DFT-HSE06 gives Tl₂TeOF₄ in Cmcm a calculated least direct gap of 4.59 eV, a calculated band gap with spin-orbit coupling of 4.29 eV and a calculated least direct gap with spin-orbit coupling of 4.38 eV.
DFT-r2SCAN predicts that ScAu₈Al₂ in C2/m has a mean Bader basin volume (Sc) of 10.2 Å³, a mean Bader basin volume (Au) of 20.5 Å³ and a mean Bader basin volume (Al) of 6.8 Å³.
PET-OMat-S (machine-learned potential) predicts that Cd₅Se₃Te₂ in Immm (remark: without LO-TO splitting) has a highest zone-center phonon frequency of 140 cm⁻¹.
DFT-r2SCAN gives MgAg2In in P63/mmc a formation energy of -0.13 eV per atom.
r2SCAN+rVV10 predicts that modified-fluorite RuO₂ has a density of states within about 0.4 eV of the Fermi level of 0.511 states/eV per atom.
DFT-HSE06 gives cubic perovskite AgZnF₃ a calculated band gap of 3.81 eV.
r2SCAN + spin-orbit coupling gives MgSb2Se4 in C2/m a valence spin splitting of 0.00 meV, a valence spin splitting coefficient α of 0.00 eV Å, a conduction spin splitting of 0.00 meV and a conduction spin splitting coefficient α of 0.00 eV Å.
rVV10 gives Pb₂CdI₆ in P3̄1m (-2.25% (0001) biaxial strain, out-of-plane dimension fixed) a lowest optical phonon at the zone centre (negative if imaginary) of 17.06 cm⁻¹.
DFT-r2SCAN gives MoNi4 in I4/m a plasma energy of 3.3 eV, a root mean square Fermi speed of 0.20 ×10⁶ m/s, a coupling weighted logarithmic mean phonon energy of 22 meV, a coupling weighted root mean square phonon energy of 24 meV, a lambda times mean square phonon energy of 180 meV² and a phonon energy below which half of lambda lies of 23 meV.
DFT-r2SCAN predicts that IrF₃ in Fd3̄m has a vibrational free energy (50 K) of 59 meV/atom, a vibrational free energy (100 K) of 57 meV/atom, a vibrational free energy (200 K) of 45 meV/atom, a vibrational free energy (298 K) of 25 meV/atom, a vibrational free energy (600 K) of -74 meV/atom and a vibrational free energy (1000 K) of -260 meV/atom.
DFT-r2SCAN predicts that Y₄Zn₃Al in Pmmm has a shear modulus of 42 GPa and a Young's modulus of 103 GPa.
DFT-r2SCAN predicts that Cm₄TiO₄Se₄ in C2/m has a hole mass (along b) of 0.44 m_e, a hole mass (at 3° from a) of 1.5 m_e and a hole mass (at 3° from the normal to the ab plane) of 18 m_e.
r2SCAN+rVV10 with HSE06 band edges predicts that R-3m BaNiF6(11-20) on R-3m CuRhO2(01-12) has a valence offset (film less substrate) of -2.65 eV and a conduction offset (film less substrate) of -0.958 eV.
DFT-r2SCAN predicts that HfRh₆Zn₅ in Cmmm (remark: metallic, and in good metals electrons carry most of the heat) has a bulk over shear modulus of 2.40, a longitudinal sound speed of 5.22 km/s, a transverse sound speed of 2.70 km/s, a mean sound speed of 3.02 km/s, a Debye temperature of 374 K and a minimum lattice thermal conductivity of 1.0 W/(m K).
DFT-r2SCAN predicts that Ti₈CrBi₂ in Immm has an electrons per atom (filled shells, Bi 6p) of 3.9 and a band centre from the Fermi level (filled shells, Bi 6p) of -4.07 eV.
r2SCAN+rVV10 predicts that Y₈GeTe₄S₃ in R3̄m has a band centre from the Fermi level (filled shells, Te 5s) of -12.47 eV, an electrons per atom (filled shells, Te 5p) of 4.6, a band centre from the Fermi level (filled shells, Te 5p) of -4.07 eV, an electrons per atom (filled shells, S 3p) of 4.6 and a band centre from the Fermi level (filled shells, S 3p) of -5.52 eV.
DFT-HSE06 gives InCr₃Se₃ in P6₃/m a calculated band gap of 1.35 eV.
DFT-r2SCAN predicts that Cs₂EuP₂O₇ in C2/c has a magnetisation of 0.39 T.
HSE06 + spin-orbit coupling gives electrons in Zn2GeSiAs4 in I-4 a highest power factor over relaxation time (with a coefficient of at least 100 microvolt per K, 300 K) of 4.7 ×10¹⁰ W/(m K² s) and a highest power factor over relaxation time (with a coefficient of at least 100 microvolt per K, 600 K) of 26 ×10¹⁰ W/(m K² s).
DFT-PBEsol gives LiAu₂ZnAl in P3m1 a calculated band gap of 0.00 eV.
DFT-r2SCAN predicts that La3MnWO6S3 in P63/m has an electron mass (in the ab plane) of 41 m_e and an electron mass (along c) of 22 m_e.
DFT-HSE06 predicts that a neutral Cs vacancy defect (Vac_Cs) (16-fold site) in Cs₂Li₄AsSb in Pmm2 (32-atom supercell, elemental reference states) (remark: doubtful: it includes the strain energy of another functional's geometry) has a formation energy of 1.78 eV.
PET-OMat-S (machine-learned potential) gives CoNi3Ga4Ge4 in I-42m a shear modulus (Hill average) of 47.60 GPa, a Young's modulus (Hill average) of 124.2 GPa, a highest zone-centre vibration of the computed cell of 261.0 cm⁻¹, an energy of mixing from CoGaGe and NiGaGe in the P4/nmm structure of 5.774 meV/atom, a Poisson's ratio (Hill average) of 0.305 and a longitudinal speed of sound in a polycrystal of 4.756 km/s.
DFT-r2SCAN gives ZrRhAl₅ in P4/mmm (remark: metallic, and in good metals electrons carry most of the heat) an electronic thermal conductivity by Wiedemann Franz at 300 K of 67 W/(m K), a bulk over shear modulus of 1.56, a longitudinal sound speed of 7.01 km/s, a transverse sound speed of 4.12 km/s, a mean sound speed of 4.57 km/s, a Debye temperature of 530 K and a minimum lattice thermal conductivity of 1.3 W/(m K).
DFT-r2SCAN gives Ti₄TaIn₃ in I4/mmm a shear modulus of 51.0 GPa, a Young's modulus of 134 GPa, a Poisson ratio of 0.31, a density of 8.08 g/cm³, a hydrostatic bulk modulus of 120 GPa and a universal anisotropy index of 3.4.
r2SCAN + spin-orbit coupling gives free carriers (electrons) in Sn₂Sb₂Te₅ in P3̄m1 (remark: The undoped crystal's own electrons and holes change the coefficient by 10 μV/K or more up to 10²⁰ per cm³ at 300 K, up to 10²⁰ at 600 K and up to 10²¹ at 900 K, and the second set's often at heavier doping and lower temperature too. Those values, of which some even have their sign reversed, hang on the overlap, and on giving electrons and holes the same relaxation time. r2SCAN can close a real gap) a Seebeck coefficient at 600 K (doping 1e+18 per cm³) of 76 μV/K, a Seebeck coefficient at 600 K (doping 1e+19 per cm³) of 69 μV/K, a Seebeck coefficient at 600 K (doping 1e+20 per cm³) of -24 μV/K and a Seebeck coefficient at 600 K (doping 1e+21 per cm³) of -69 μV/K.
DFT-r2SCAN gives Ca₃Pd₄Sb₄ in Immm a nearest neighbours (Pd–Sb) of 2.69 Å and a nearest neighbours (Ca–Sb) of 3.16 Å.
r2SCAN+rVV10 gives GeSiH₃ in P3̄ a formation energy of 0.05 eV per atom.
DFT-r2SCAN gives Sr₂MgAg₃Ga₄ in P4̄m2 a width of hyperbolic range of 0.00 eV and a mean interband ε2 from 800 to 2500 nm of 33.
r2SCAN+rVV10 gives La₃AuGeSe₇ in P6₃ (300 K) a lattice thermal conductivity of 1.5 W/(m K), an isotopically pure lattice thermal conductivity of 1.5 W/(m K), a lattice thermal conductivity in 100 nm grains of 1.0 W/(m K), a lattice thermal diffusivity of 0.98 mm²/s, an isochoric heat capacity of 1.54 MJ/(m³ K) and a heat capacity weighted anharmonic linewidth percent of frequency of 1.4.
DFT-r2SCAN predicts that Y12Cu5Al in Immm has an electrons per atom (filled shells, Y 4d) of 2.1, a band centre from the Fermi level (filled shells, Y 4d) of -1.36 eV, an electrons per atom (filled shells, Cu 3d) of 9.7, a band centre from the Fermi level (filled shells, Cu 3d) of -3.39 eV, an electrons per atom (filled shells, Al 3p) of 2.7 and a band centre from the Fermi level (filled shells, Al 3p) of -1.50 eV.
DFT-r2SCAN gives Gd2S3-type Y₂O₃ a volume of 12.8 Å³ per atom. Experiment gives Y2O3 (Ia-3) a volume of 14.87 Å³/atom (diffraction).